DFT results

| Crystal | Symmetry | System | Theory | Remark | Result | observed |
|---|---|---|---|---|---|---|
| monoclinic Cd1 Mg3 Se6 Zn2 | Cm, No. 8 | neutral Mg vacancy (V$_{\mathrm{Mg}}$) (site 2 of 3), 36-atom cell | PBEsol0 | doubtful | net spin magnetization integrated over the cell 2 μB | - |
| full-Heusler MnFe$_{2}$Si | - | +1% biaxial strain in the (001) plane | LDA | - | magnetization M 0.75 μB/atom | unstrained MnFe2Si (Fm-3m): saturation moment per atom 0.575 μB (saturation magnetization) |
| In2Cr3O12 | P213 | - | HSE06 | - | theoretical band gap E$_{g}$ 3.99 eV | - |
| L12 MnZn$_{3}$(110) | - | - | r2SCAN | - | E$_{surf}$ 1.29 J m⁻² | - |
| La2Ir4GaSn3 | P-4m2 | - | r2SCAN | - | color coordinate L* 75; a* value 0.00; CIELAB b* 1; CIE 1976 a,b chroma 1 | - |
| orthorhombic C1 S2 Sc4 | Cmmm, No. 65 | on the lattice of Y4CS2 | PBEsol | - | electron-phonon resistivity at 300 K 69.5 μΩ-cm | - |
| In(SeO3)F | P-1 | at 300 K | r2SCAN | - | median mean free path (MFP) of heat-conducting phonons 15 nm; median group speed of heat-conducting phonon modes 2.2 km s⁻¹; κ-weighted median phonon relaxation time 6.0 ps | - |
| orthorhombic Al4 Ca1 S7 | Pmn2$_{1}$, No. 31 | Al vacancy (V$_{\mathrm{Al}}$), site 4b at 0.25 0.84 0.73 | HSE06 | - | (2+/3+) defect level above the top of the valence band 0.34 eV; (2+/3+) defect level below the bottom of the conduction band 4.18 eV; (+/2+) defect level above the top of the valence band 0.60 eV; (+/2+) defect level below the bottom of the conduction band 3.92 eV; (-/+) defect level above the top of the valence band 1.86 eV; (-/+) defect level below the bottom of the conduction band 2.66 eV | - |
| monoclinic Hf1 Sb6 Y5 | C2/m, No. 12 | - | r2SCAN+rVV10 | - | Hf–Sb nearest-neighbor distance 2.95 Å; Y–Sb nearest-neighbor distance 3.05 Å | - |
| B20 TcSi | - | - | r2SCAN | - | total e–ph coupling constant 0.57; percentage of the electron-phonon coupling constant λ from the three lowest branches 32 %; superconducting critical temperature T$_{c}$ 2.9 K; anisotropic T$_{c}$ 3.0 K; T$_{c}$^McMillan 3.2 K; critical temperature T$_{c}$ estimated with the Allen–Dynes equation 3.3 K | - |
| cubic Ba4 F1 O3 | Pm-3m, No. 221 | - | r2SCAN | - | intraband plasma frequency 3.45 eV; r.m.s. Fermi speed 6.40 ×10⁵ m/s; ρλ 26.9 ×10⁻¹⁶ Ω m² | - |
| RbLiTiI6 | P312 | - | r2SCAN+rVV10 | - | mean Bader basin volume V$_{Bader}$ of Rb 30.2 Å^3; mean Bader basin volume V$_{Bader}$ of Li 4.0 Å^3; mean Bader basin volume V$_{Bader}$ of Ti 10.5 Å^3; mean Bader basin volume V$_{Bader}$ of I 51.3 Å^3 | - |
| rhombohedral Ac1 Ca1 P1 S1 | R3m, No. 160 | - | r2SCAN + spin-orbit coupling | - | VB spin splitting 0.00 meV; spin splitting Δ$_{CB}$ 3 meV; linear spin-splitting coefficient of the conduction band 0.18 eV Å | - |
| MnP-type platinum monogermanide | - | - | r2SCAN | - | formation energy from the elements -0.48 eV/atom | formation enthalpy -91 kJ/mol (by direct synthesis calorimetry) |
| monoclinic Ge1 S3 Si1 | P2$_{1}$/c, No. 14 | - | the study of doping limits (r2SCAN+rVV10, against HSE06's band edges) | - | E$_{C}$ − E$_{F}$ at the n-type doping limit 1.02 eV | - |
| Ca2Rh5GaGe2 | P4/mbm | - | r2SCAN | - | imaginary dielectric function ε$_{2}$ (interband only) at 0.5 eV 45; imaginary dielectric function ε$_{2}$ (interband only) at 0.75 eV 31; imaginary dielectric function ε$_{2}$ (interband only) at 1 eV 36; imaginary dielectric function ε$_{2}$ (interband only) at 1.25 eV 26; imaginary dielectric function ε$_{2}$ (interband only) at 1.5 eV 19; imaginary dielectric function ε$_{2}$ (interband only) at 2 eV 22 | - |